## Ca7Au3 [P63mc, No. 186]
r²SCAN results
Au 5d orbital occupancy per atom: 9.9
centre of gravity of the occupied Au 5d states with respect to the Fermi energy: -4.90 eV

## Ag2Mn3V3O12 [C2/c, No. 15]
r2SCAN+U results
C11: 162 GPa
C12: 66.1 GPa
C13: 96.2 GPa
C22: 118 GPa
C23: 97.2 GPa
C33: 186 GPa

## gallium nitride, F interstitial defect next to substitutional Mg on the Ga site
r²SCAN results
remark: Mg_Ga–F_i can rearrange into a lower defect; F_i can rearrange into a lower defect
E_b (isolated defects minus complex) for Mg_{Ga}^1- + F_{i}^1+ → (Mg_{Ga}-F_{i})^0: 1.21 eV
E_b (isolated defects minus complex) for Mg_{Ga}^1- + F_{i}^0 → (Mg_{Ga}-F_{i})^1-: 0.74 eV
E_b (isolated defects minus complex) for Mg_{Ga}^1- + F_{i}^1- → (Mg_{Ga}-F_{i})^2-: 0.03 eV

## Mg2HgS2Te [I-4m2, No. 119], in the unit cell of Cd2HgS2Te
r²SCAN results
calculated band gap: 1.3 eV

## CaPdF6 [P-31c]
r²SCAN results
DOS effective mass m_d* of the conduction band: 15 m_e
conduction band effective density of states N_c at 300 K: 1.4e+21 per cm³
energy separation to the next conduction band: 0.00 eV
hole effective mass m_h*: 6.0 m_e
hole density-of-states effective mass: 14 m_e
300 K effective density of valence-band states N_V: 1.3e+21 per cm³

## BaYCuS3 [Cmcm]
revTPSS results
calculated band gap: 1.2 eV

## Sr4GaBi [C2/c], Pb substituting for Bi, 1 in 4
HSE results
substitution energy E_sub: 0.8 eV

## chromium nitride [P63mc, No. 186]
TPSS results
remark: doubtful: it includes the strain energy of another functional's geometry
ΔE_f: -0.5 eV/atom
observed: CrN (Fm-3m): formation enthalpy = -117.15 kJ/mol (single crystal, 298.15 K, equilibrium nitrogen pressures)

## Ca2MgPoO6 [P21/c, No. 14]
r²SCAN results
Po 6p orbital occupancy per atom: 1.3
polonium 6p band centre (filled states only, valence band top at zero): -4.28 eV
O 2p orbital occupancy per atom: 5.2
oxygen 2p band centre (filled states only, valence band top at zero): -1.46 eV

## Sr3Co2O5Cl2 [Imm2]
HSE results
size of the largest magnetic moment inside any cobalt atomic sphere: 2.92 μB

## Zn2Y2Cu2As3P [Cm], +1% biaxial strain in the (001) plane
r²SCAN results
min. optical phonon freq. at Γ (imag. as negative): 65.08 cm-1

## Fr5BrClI3 [P1], P1 order with 40% unlike pairs
r²SCAN results
ΔE_f: -1.9 eV/atom

## scandium vanadate [Cmcm, No. 63], interstitial Sc, at the allowed chemical potentials that minimize its formation energy
r2SCAN with HSE06 band edges results
remark: further charges may be stable
energy of formation for net charge +3 with the electron chemical potential at the VBM: -7.25 eV
energy of formation for net charge +2 with the electron chemical potential at the VBM: -4.26 eV
energy of formation for net charge 0 with the electron chemical potential at the VBM: 3.13 eV

## LuCu6O8 [Fm-3m, No. 225]
r²SCAN results
B_0: 147 GPa

## PbTaSe2 [P-6m2, No. 187]
r²SCAN results
longitudinal wave velocity v_l: 3.25 km s⁻¹
shear sound velocity: 1.61 km s⁻¹
θ_Debye: 167 K
observed: Debye temperature = 145 K (single crystal, calorimetric, low-temperature heat capacity)

## Ca2PdAu3 [Pmm2]
r²SCAN results
bare plasma frequency ω_pl: 4.99 eV
RMS Fermi velocity: 8.29 ×10⁵ m/s
ρ·λ: 17.0 ×10⁻¹⁶ Ω m²
ħω_p,min: 4.38 eV
maximum plasma energy ħω_p: 5.48 eV
resistivity scaling figure of merit ρλ for the best axis: 13.7 ×10⁻¹⁶ Ω m²

## rubidium hypophosphite [Pnma, No. 62], n-type carriers
r2SCAN + SOC results
Seebeck coefficient (1e+18 cm⁻³ doping, 300 K): -595 μV/K
Seebeck coefficient (1e+19 cm⁻³ doping, 300 K): -398 μV/K
Seebeck coefficient (1e+20 cm⁻³ doping, 300 K): -208 μV/K
Seebeck coefficient (1e+21 cm⁻³ doping, 300 K): -61 μV/K

## PaZrSe4 [C2/m, No. 12]
r2SCAN+rVV10 results
DOS(E_F) (with SOC): 0.58 per eV per atom

## BaYFe2O5 [P4/mmm, No. 123]
r2SCAN+U results
total magnetic moment per atom: 0.0 Bohr magnetons per atom

## CsCl-type ruthenium monosilicide, dilute-limit Fe incorporation
r²SCAN results
remark: it replaces Si
heat of solution ΔH_sol at the solubility limit: 0.00 eV
solute-induced volume change: 0.7 Å³ per solute atom
impurity magnetic moment: 3.3 μB

## TiNbNi2 [Pm], no spin
r²SCAN results
volume: 14 A^3/atom

## half-Heusler TmNiSb, valence-band holes
r2SCAN + SOC results
remark: The undoped crystal's own electrons and holes change the coefficient by 10 μV/K or more up to 10¹⁹ per cm³ at 600 K and up to 10²⁰ at 900 K, and the second set's often at heavier doping and lower temperature too. Those values hang on the gap, and on giving electrons and holes the same relaxation time. In the DFT code and without spin-orbit coupling, HSE06 gives these bands a gap of 0.41 eV
maximum S²σ/τ at 300 K: 9.9 ×10¹⁰ W/(m K² s)
maximum S²σ/τ at 600 K: 28 ×10¹⁰ W/(m K² s)
maximum S²σ/τ at 900 K: 48 ×10¹⁰ W/(m K² s)

## Ni9Sn2Ge [P4/mmm]
r²SCAN results
B_0: 195 GPa

## LaNi12B6 [Cmc21, No. 36]
BLYP results
longitudinal wave velocity v_l: 6.00 km s⁻¹
shear sound velocity: 3.20 km s⁻¹
θ_Debye: 479 K

## CeCoSi [P4/nmm, No. 129]
r²SCAN results
5d-projected local density of states at the Fermi level per eV per cerium atom: 0.50
4f-projected local density of states at the Fermi level per eV per cerium atom: 1.27
3d-projected local density of states at the Fermi level per eV per cobalt atom: 0.43
3p-projected local density of states at the Fermi level per eV per silicon atom: 0.28

## SrCeAg2Br8 [P-1, No. 2]
r2SCAN+rVV10 results
Ag 4d orbital occupancy per atom: 9.9
silver 4d band centre (filled states only, valence band top at zero): -2.24 eV
Ce 5d orbital occupancy per atom: 2.0
Ce 4f orbital occupancy per atom: 1.0
cerium 4f band centre (filled states only, valence band top at zero): -1.52 eV
Br 4p orbital occupancy per atom: 5.4

## Ca2Pt2Au [C2/c, No. 15]
r²SCAN results
3d-projected local density of states at the Fermi level per eV per calcium atom: 0.15
5d-projected local density of states at the Fermi level per eV per platinum atom: 0.16
5d-projected local density of states at the Fermi level per eV per gold atom: 0.071

## Ag2Zn5 [R-3m, No. 166]
r²SCAN results
absorption cross section per particle volume (C_abs/V) for a small sphere immersed in water, 400 to 700 nm: 9.0 μm²/μm³
absorption cross section per particle volume (C_abs/V) for a small sphere immersed in water, 700 to 1350 nm: 2.7 μm²/μm³

## LiGa4I5 [I4, No. 79]
r2SCAN+rVV10 results
average Li Bader charge: 0.91 e
average Ga Bader charge: 0.55 e
average I Bader charge: -0.62 e

## Ni7Al [Fm-3m]
r²SCAN results
volume: 11 A^3/atom

## L10 NiFe, strained +3.6% in shear between [001] and [100]
r²SCAN results
min. optical phonon freq. at Γ (imag. as negative): 208.5 cm-1

## Ga3AlSeTe5 [Cm, No. 8]
GGA-PBEsol results
electron effective mass m*: 0.15 m_e